Calculations on BaAlH5 (Pna21) with r2SCAN+rVV10 yield a theoretical minimum vertical gap between the valence and conduction bands of 3.28 eV.

Calculations on trigonal Nb3TeI7 (#156) with r2SCAN with spin-orbit coupling yield a CBM spin splitting (r2SCAN) of 1 meV, a r2SCAN spin splitting at the valence band maximum of 10 meV, a linear spin-splitting coefficient at the conduction band minimum (r2SCAN) of 0.05 eV Å, a VBM k-linear spin-splitting strength (r2SCAN+SOC) of 0.13 eV Å and a valence-band-edge valley splitting calculated with r²SCAN of 0.000 meV.

When NbSiAs (P4/nmm) is measured, the resistivity is 410 μΩ cm (300 K). With DFT (PBEsol), we obtain for tetragonal NbSiAs (#129) (remark: doubtful) a bulk resistivity at room temperature of 39.7 micro-ohm cm.

Calculations on tetragonal MnBe3 (#123) with DFT (r2SCAN) yield a highest magnetic moment on any atom of 1.71 μ_B, a magnetisation μ0M of 0.00 T, an unsigned degree of spin polarisation at EF of 0.0 % and an energy of the lowest non-ferromagnetic order relative to the ferromagnetic state of -14 meV per magnetic atom.

Calculations on SrGaSiH (P3m1) with DFT (r2SCAN) yield a total magnetic moment per atom of 0.00 μB per atom.

Calculations on trigonal MnCrNbO6 (#149) with r2SCAN+rVV10 yield an atomic volume of 9.9 Å3/atom.

With an optimally tuned hybrid with spin-orbit coupling, we obtain for orthorhombic Cd3O2S (#36) a theoretical Eg of 1.96 eV.

Calculations on CdVO3Cl (Pnma) with DFT (r2SCAN) yield an ω_max(Γ) without LO-TO splitting of 1044 cm^-1, a frequency of the most intense Raman mode in the 120–400 cm⁻¹ range of 164 cm^-1, a Raman scattering efficiency of the strongest peak in the 120–400 cm⁻¹ range of 576.6 10⁻⁹ per cm and steradian, a total Raman dS/dΩ (non-LO modes, 120–400 cm⁻¹) of 1332.1 10⁻⁹ per cm and steradian and an area of the most intense Raman band in the 120–400 cm⁻¹ range as a percentage of the full-spectrum area of 22 %.

Calculations on mackinawite (ferrous sulfide) (#129) with DFT (r2SCAN) yield an average electron effective mass of 1.81 mₑ.

With GW (G0W0@r2SCAN), we obtain for monoclinic In3AlSe5S (#6) a theoretical Eg of 1.63 eV.

Calculations on orthorhombic PbTi2O5 (#59) with DFT (r2SCAN) yield a VB1–VB2 splitting at the VBM of 0.30 eV, a smallest vertical gap to the next band up among states near the conduction band edge of 0.25 eV and a smallest energy separation to the next band among states near the valence band maximum of 0.04 eV.

Calculations on monoclinic SiAs2S5 (#5) with hybrid DFT (HSE06) yield a theoretical Eg of 3.32 eV.

With hybrid DFT (HSE06), we obtain for rhombohedral Li2Al3O4N (#166) a theoretical minimum vertical gap between the valence and conduction bands of 6.52 eV.

With DFT (PBE), we obtain for tetragonal InSn3 (#139) an E_form of 0.04 eV atom⁻¹.

With DFT (r2SCAN), we obtain for LaCoSi3 (I4mm) a lowest principal value of ρe-ph at 300 K from the r2SCAN functional of 25.96 micro-ohm cm, a resistivity anisotropy ρ_max/ρ_min (r2SCAN) of 1.21, a phonon contribution to the resistivity at 77 K (Ziman formula, r2SCAN meta-GGA) of 2.77 micro-ohm cm, a temperature coefficient of the phonon-limited resistivity at 300 K of 0.40 % per K, a r2SCAN Drude scattering time τ at 300 K of 12.0 fs and a ħω_p (r²SCAN) of 3.85 eV.

With r2SCAN+U, we obtain for CsSr2Cr2F11 (I4/mmm) an atomic volume of 15.8 Å3/atom.

Measurements on Ga2O3 (R-3c) find a band gap of 5.1 eV (α, corundum). With hybrid DFT (HSE06), we obtain for alpha-gallia (#167) a theoretical Eg of 4.62 eV.

Calculations on hexagonal LaPt2Cu3 (#191) with DFT (r2SCAN) yield a theoretical density of 11.84 g/cm^3, a crystal binding energy relative to isolated atoms of 5.06 eV atom⁻¹ and a total DOS at the Fermi energy of 0.256 per eV per atom.

With MACE-MPA-0 (machine-learned potential), we obtain for TiRuAl (I4mm) a Hill shear modulus of 69.91 GPa, a modulus of elasticity (Hill average) of 181.2 GPa, an elastic tensor component C11 of 234.1 GPa, an elastic tensor component C12 of 111.5 GPa, an elastic tensor component C13 of 112.4 GPa and an elastic tensor component C33 of 197.9 GPa.

Calculations on antiperovskite Ca3NSb (+2.4% uniaxial deformation along [001]) with PBE+D3 yield a strain-induced change in total energy of 4.886 meV/atom and a uniaxial stress (tension positive) of 2.805 GPa.

Calculations on hexagonal YbAuSi (#194) with DFT (r2SCAN) yield an E_form of -0.78 eV atom⁻¹.

With mBJ, we obtain for ZnSiN2 (P3m1) (+1% biaxial strain in the (0001) plane) a reciprocal of the direction-averaged inverse hole effective mass of 0.855 mₑ.

With DFT (PBEsol), we obtain for T2-MgAl2C2 (under an applied pressure of 2 GPa) (remark: without LO-TO splitting) a highest-frequency Γ mode without LO–TO splitting of 661 cm^-1.

With optB88-vdW, we obtain for rhombohedral Hf2CO (#166) an E_form of -1.97 eV atom⁻¹.